GGA-PBEsol run on Au in Fm-3m, at 6 GPa finished: density of states within about 0.2 eV of the Fermi level = 0.278 states/eV per atom, mean Fermi velocity = 13.53 10⁵ m/s, shear modulus (Hill average) = 30.51 GPa, Young's modulus (Hill average) = 87.32 GPa, elastic constant C11 = 231.9 GPa, elastic constant C12 = 199.7 GPa; vs measured: Au (Fm-3m) at ambient pressure: Young's modulus 78 GPa (293 K), C12 169.7 GPa (single crystal, 0 K); Au (fcc, Fm-3m) at ambient pressure: shear modulus 27 GPa, C11 186 GPa
rVV10 run on Ta2VN3 in P-6 (remark: doubtful) finished: density of states within about 0.2 eV of the Fermi level = 0.200 states/eV per atom
GGA-PBE run on AlRuTi2 in P4/mmm finished: density of states within about 0.2 eV of the Fermi level = 1.026 states/eV per atom, mean Fermi velocity = 2.140 10⁵ m/s
r²SCAN run on AlWZrC in P-6m2 finished: density of states within about 0.2 eV of the Fermi level = 0.552 states/eV per atom